{"compound": "La₃Ir₂", "space_group": "P3̄m1, trigonal", "method": "r2SCAN meta-GGA", "ΔE_hull [meV/atom]": 33, "cohesive energy per atom [eV per atom]": 5.92, "N(EF) [per eV per atom]": 0.68, "bare linear specific-heat coefficient γb [mJ/(mol K²)]": 8.00, "density ρ [g/cc]": 9.56, "energy of formation including the spin-orbit interaction [eV per atom]": -0.677}
{"compound": "GdRuSi", "space_group": "P4/nmm, tetragonal", "method": "r2SCAN meta-GGA", "ΔE_hull [meV/atom]": 0.0, "cohesive energy per atom [eV per atom]": 5.85, "N(EF) [per eV per atom]": 0.48, "bare linear specific-heat coefficient γb [mJ/(mol K²)]": 3.42, "density ρ [g/cc]": 8.08}
{"compound": "NiAlCr₄S₈", "space_group": "F4̄3m, cubic", "method": "r2SCAN meta-GGA", "50 K vibrational entropy [J/(mol K)]": 14, "100 K vibrational entropy [J/(mol K)]": 71, "200 K vibrational entropy [J/(mol K)]": 210, "298 K vibrational entropy [J/(mol K)]": 322, "600 K vibrational entropy [J/(mol K)]": 549, "1000 K vibrational entropy [J/(mol K)]": 722}
{"compound": "YAgGa", "space_group": "C2/m, monoclinic", "method": "r2SCAN, harmonic, at constant volume", "r²SCAN-calculated harmonic lattice heat capacity Cv at 298 K [J/(mol K)]": 72.3}
{"compound": "Zr5Pb3Si", "space_group": "P63/mcm", "method": "r2SCAN meta-GGA", "ΔE_hull [meV/atom]": 0.0, "cohesive energy per atom [eV per atom]": 5.19, "N(EF) [per eV per atom]": 0.58, "bare linear specific-heat coefficient γb [mJ/(mol K²)]": 12.42, "density ρ [g/cc]": 9.26, "energy of formation including the spin-orbit interaction [eV per atom]": -0.580}
{"compound": "Hf₃NiZn₂Al₃", "space_group": "P6̄2m, hexagonal", "method": "r2SCAN meta-GGA", "ΔE_hull [meV/atom]": 0.0, "cohesive energy per atom [eV per atom]": 4.70, "N(EF) [per eV per atom]": 0.31, "bare linear specific-heat coefficient γb [mJ/(mol K²)]": 6.66, "density ρ [g/cc]": 9.14, "energy of formation including the spin-orbit interaction [eV per atom]": -0.535}
{"compound": "SrCa₃Se₄", "space_group": "Cmmm, orthorhombic", "method": "r2SCAN+rVV10", "50 K vibrational entropy [J/(mol K)]": 27.2, "100 K vibrational entropy [J/(mol K)]": 99.2, "200 K vibrational entropy [J/(mol K)]": 212.8, "298 K vibrational entropy [J/(mol K)]": 287.2, "600 K vibrational entropy [J/(mol K)]": 423.2, "1000 K vibrational entropy [J/(mol K)]": 524.8}
{"compound": "Sc₆MgPd₅", "space_group": "Immm, orthorhombic", "method": "r2SCAN meta-GGA", "ΔE_hull [meV/atom]": 23, "cohesive energy per atom [eV per atom]": 4.62, "N(EF) [per eV per atom]": 0.68, "bare linear specific-heat coefficient γb [mJ/(mol K²)]": 19.3, "density ρ [g/cc]": 6.19}
{"compound": "ZrTi₂Se₆", "space_group": "C2/m, monoclinic", "method": "r2SCAN+rVV10", "ΔE_hull [meV/atom]": 26, "cohesive energy per atom [eV per atom]": 4.92, "N(EF) [per eV per atom]": 0.07, "bare linear specific-heat coefficient γb [mJ/(mol K²)]": 1.53, "density ρ [g/cc]": 5.08}
{"compound": "Cr₇Ir", "space_group": "P4/mmm, tetragonal", "system": "fixed Co₇Ir cell", "method": "PBEsol+DMFT", "electronic specific heat coefficient Cel/T [mJ/(mol K²)]": 29.136}
{"compound": "PtPdSb₄", "space_group": "R3̄m, rhombohedral", "method": "PBEsol+DMFT", "electronic specific heat coefficient Cel/T [mJ/(mol K²)]": 3.432}
{"compound": "BaCu₄S₄", "space_group": "I4/m, tetragonal", "method": "r2SCAN meta-GGA", "ΔE_hull [meV/atom]": 14, "cohesive energy per atom [eV per atom]": 4.03, "N(EF) [per eV per atom]": 0.53, "bare linear specific-heat coefficient γb [mJ/(mol K²)]": 11.25, "density ρ [g/cc]": 5.09}
{"compound": "TlMgF₃ fluoroperovskite", "method": "r2SCAN, harmonic", "first phonon band gap edge ratio from r2SCAN (upper/lower, 1 when there is no gap)": 1.14, "phonon zero-point energy computed with the r2SCAN functional [meV/atom]": 41.7, "vib. entropy (298 K, r2SCAN) [J/(mol K)]": 145.5}
{"compound": "α-PbO2-type MgH₂", "system": "Pca2₁ before geometry optimization", "method": "r2SCAN meta-GGA", "lowest optical-branch frequency at the BZ center (negative for an imaginary mode) [1/cm]": 191.2, "Cp at room temperature [J/(mol K)]": 33.90, "298.15 K entropy [J/(mol K)]": 29.307, "lab value": "MgH2 (P42/mnm): heat capacity 35.4 J/(mol K) (298.15 K, evaluated compilation), standard entropy 31.11 J/(mol K) (298.15 K, evaluated compilation)"}
{"compound": "Ca₂Zn₆Al", "space_group": "P3̄m1, trigonal", "method": "r2SCAN meta-GGA", "ΔE_hull [meV/atom]": 44, "cohesive energy per atom [eV per atom]": 2.10, "N(EF) [per eV per atom]": 0.37, "bare linear specific-heat coefficient γb [mJ/(mol K²)]": 7.74, "density ρ [g/cc]": 4.99}
{"compound": "LuNiGe₃", "space_group": "Cmmm, orthorhombic", "method": "r2SCAN meta-GGA", "ΔE_hull [meV/atom]": 6, "cohesive energy per atom [eV per atom]": 4.65, "N(EF) [per eV per atom]": 0.25, "bare linear specific-heat coefficient γb [mJ/(mol K²)]": 2.90, "density ρ [g/cc]": 8.66}
{"compound": "Ru₂Rh", "space_group": "P6̄m2, hexagonal", "method": "PBEsol+DMFT", "electronic specific heat coefficient Cel/T [mJ/(mol K²)]": 7.530}
{"compound": "Ba₃Zn₈", "space_group": "Immm, orthorhombic", "method": "r2SCAN meta-GGA", "ΔE_hull [meV/atom]": 43, "cohesive energy per atom [eV per atom]": 1.82, "N(EF) [per eV per atom]": 0.69, "bare linear specific-heat coefficient γb [mJ/(mol K²)]": 17.9, "density ρ [g/cc]": 5.57}
{"compound": "NiRuGa₂", "space_group": "P4/mmm, tetragonal", "method": "r2SCAN meta-GGA", "ΔE_hull [meV/atom]": 10, "cohesive energy per atom [eV per atom]": 4.55, "N(EF) [per eV per atom]": 0.34, "bare linear specific-heat coefficient γb [mJ/(mol K²)]": 3.20, "density ρ [g/cc]": 9.73}
{"compound": "Ag₃AuS₂", "space_group": "I4₁32, cubic", "method": "r2SCAN meta-GGA", "50 K vibrational entropy [J/(mol K)]": 63.6, "100 K vibrational entropy [J/(mol K)]": 130.8, "200 K vibrational entropy [J/(mol K)]": 218.4, "298 K vibrational entropy [J/(mol K)]": 274.8, "600 K vibrational entropy [J/(mol K)]": 376.8, "1000 K vibrational entropy [J/(mol K)]": 453.0}
{"compound": "Cu3V2O8", "space_group": "P21/c", "method": "r2SCAN meta-GGA", "50 K vibrational entropy [J/(mol K)]": 16, "100 K vibrational entropy [J/(mol K)]": 64, "200 K vibrational entropy [J/(mol K)]": 166, "298 K vibrational entropy [J/(mol K)]": 254, "600 K vibrational entropy [J/(mol K)]": 443, "1000 K vibrational entropy [J/(mol K)]": 601}
{"compound": "Ti₅Co₆Al", "space_group": "Immm, orthorhombic", "method": "r2SCAN meta-GGA", "ΔE_hull [meV/atom]": 9, "cohesive energy per atom [eV per atom]": 5.08, "N(EF) [per eV per atom]": 0.42, "bare linear specific-heat coefficient γb [mJ/(mol K²)]": 12.0, "density ρ [g/cc]": 6.58}
{"compound": "Ti4CoGa3", "space_group": "Pmm2", "method": "r2SCAN meta-GGA", "ΔE_hull [meV/atom]": 91, "cohesive energy per atom [eV per atom]": 4.42, "N(EF) [per eV per atom]": 0.67, "bare linear specific-heat coefficient γb [mJ/(mol K²)]": 12.64, "density ρ [g/cc]": 6.22}
{"compound": "Hf₄Zr₂Ga₃N₃", "space_group": "C2/c, monoclinic", "method": "r2SCAN meta-GGA", "ΔE_hull [meV/atom]": 64, "cohesive energy per atom [eV per atom]": 6.21, "N(EF) [per eV per atom]": 0.33, "bare linear specific-heat coefficient γb [mJ/(mol K²)]": 9.2, "density ρ [g/cc]": 10.18, "energy of formation including the spin-orbit interaction [eV per atom]": -1.237}